First-principles data

formula & symmetry & system & functional & lattice constant a [Å] & lattice constant c [Å] & density [g/cm³] & mean distance to the nearest neighbour [Å] & shortest distance from Sr to its first shell of neighbours [Å] & longest distance from Sr to its first shell of neighbours [Å] & experimental value \\
\hline
tetragonal Ru$_{2}$Sr$_{3}$O$_{7}$ & I4/mmm & +1% biaxial strain in the (110) plane & r2SCAN & 3.943 & 20.50 & 6.013 & 2.130 & 2.482 & 2.822 & unstrained Ru2Sr3O7 (I4/mmm): a = 3.887, c = 20.732 Å (295 K, powder X-ray diffraction) \\